DFT results

formula; symmetry; system; method; remark; result; experiment
Sc4La3BiO12; P1; -1% biaxial strain in the (001) plane; hybrid DFT (HSE06); -; calculated smallest valence-to-conduction band gap at the same k-point 4.672 eV; -
ordered Si₀.₅Sn₀.₅; P3̄m1, #164; -; GW (G0W0@r2SCAN); doubtful; calculated smallest valence-to-conduction band gap at the same k-point 0.771 eV; -
Cd3PbSeTe3; P3m1; -; evGW0@r2SCAN; -; calculated smallest valence-to-conduction band gap at the same k-point 1.531 eV; -
Ga5P3Sb2; R3m; +0.8% uniaxial strain along [11-20]; HISS; -; "calculated smallest valence-to-conduction band gap at the same k-point 0.729 eV; ΔE vs. the undeformed cell 0.757 meV atom⁻¹; longitudinal stress in uniaxial tension (+) or compression (−) 1.237 GPa"; -
C₅H₁₀N₂Te₂; C2/c, #15; at 6 GPa; rVV10; -; calculated smallest valence-to-conduction band gap at the same k-point 1.114 eV; -
ordered GaSe₀.₅S₀.₅; P2/m, #10; +0.5% uniaxial strain parallel to [010]; hybrid DFT (HSE06); -; calculated smallest valence-to-conduction band gap at the same k-point 2.488 eV; -
cinnabar-type HgSe; -; -; GW (G0W0@HSE06); -; "calculated smallest valence-to-conduction band gap at the same k-point 1.785 eV; median optical excitation energy 4.550 eV"; HgSe (F-43m): band gap = 0.0 eV (zero-gap material)
lithium vanadium fluoride LiVF₆; C2/m, #12; -2.4% uniaxial strain parallel to [001]; Hartree-Fock; -; calculated smallest valence-to-conduction band gap at the same k-point 14.88 eV; -
ScWN3; Pmc21; -; DFT (PBEsol); -; calculated smallest valence-to-conduction band gap at the same k-point 1.709 eV; -
SiGeO4; P21; -; DFT (r2SCAN); -; calculated smallest valence-to-conduction band gap at the same k-point 4.483 eV; -
ordered In₀.₅Al₀.₅N; Pna2₁, #33; (100) surface, film thickness 8.6 Å; DFT-LDA; -; calculated smallest valence-to-conduction band gap at the same k-point 1.222 eV; In0.5Al0.5N (alloy, wurtzite, P63mc): optical gap = 2.56 eV (film, sputtered on sapphire, degenerate n-type 10^20-10^21 cm-3, Burstein-Moss shifted)
Y2ScNa3O6; C2/m; -; hybrid DFT (HSE06); -; calculated smallest valence-to-conduction band gap at the same k-point 6.171 eV; -
cadmium zinc tungsten oxide CdZn₃W₄O₁₆; P2, #3; under biaxial strain of -1% in the (100) plane; DFT (r2SCAN); -; calculated smallest valence-to-conduction band gap at the same k-point 3.381 eV; -
O2 Si1; C222₁, #20; +1.5% uniaxial strain parallel to [001]; PBEsol0; -; calculated smallest valence-to-conduction band gap at the same k-point 8.210 eV; unstrained O2 Si1 (P42/mnm): optical gap = 8.75 eV (single crystal, 290 K, optical absorption threshold)
vacancy-ordered double perovskite Rb₂PtCl₆; -; under biaxial strain of -0.5% in the (001) plane; DD-RSH-CAM; -; calculated smallest valence-to-conduction band gap at the same k-point 4.912 eV; -
ordered Mg₀.₂₅Cd₀.₇₅O; P4̄3m, #215; -0.75% uniaxial strain parallel to [110]; hybrid DFT (HSE06); -; "calculated smallest valence-to-conduction band gap at the same k-point 1.816 eV; ΔE vs. the undeformed cell 0.204 meV atom⁻¹; longitudinal stress in uniaxial tension (+) or compression (−) -0.580 GPa"; -
La2YScO6; P-6m2; -3% uniaxial strain along [0001], other dimensions held; DFT (r2SCAN); -; calculated smallest valence-to-conduction band gap at the same k-point 2.109 eV; -
orthorhombic BaSiO₃; -; -; TASK; -; calculated smallest valence-to-conduction band gap at the same k-point 7.542 eV; -
Cr1 Se4 Te2 W2; P3m1, #156; uniaxial strain ∥ [0001]: -3.6%, transverse dimensions constant; hybrid DFT (HSE06); "not the ground state; doubtful"; calculated smallest valence-to-conduction band gap at the same k-point 1.190 eV; -
titanium platinum silicide TiPtSi; F4̄3m, #216; -; GLLB-SC; -; calculated smallest valence-to-conduction band gap at the same k-point 2.413 eV; -
intermetallic Ba₂Pb; Pnma, #62; -; hybrid DFT (HSE06); -; calculated smallest valence-to-conduction band gap at the same k-point 0.391 eV; -
Br2 I2 Sn1; C2/c, #15; at 3 GPa; r2SCAN+D3(BJ); -; calculated smallest valence-to-conduction band gap at the same k-point 2.151 eV; -
Mg4S2SeTe; P4mm; -; DFT-LDA; -; calculated smallest valence-to-conduction band gap at the same k-point 1.592 eV; -
B1 Ga1 P2; P4̄m2, #115; -1% uniaxial strain parallel to [001]; hybrid DFT (HSE06); -; calculated smallest valence-to-conduction band gap at the same k-point 1.466 eV; -